Computed values

NaTl2LuF6 in C2/m, monoclinic | DFT-r2SCAN | volume: 17 Å³ per atom
Na in Im-3m, started as I-43d | DFT-PBEsol (remark: doubtful) | volume: 35 Å³ per atom [lab value: volume = 39.49 Å³/atom (293 K, diffraction)]
Na4Co5O9 in C2/m, monoclinic | r2SCAN+U | volume: 10 Å³ per atom
beta-Li3Sb, uniaxially strained by +1.6% along [110] | DFT-PBEsol | volume: 17 Å³ per atom [lab value: unstrained Li3Sb (Fm-3m): volume = 17.64 Å³/atom (diffraction)]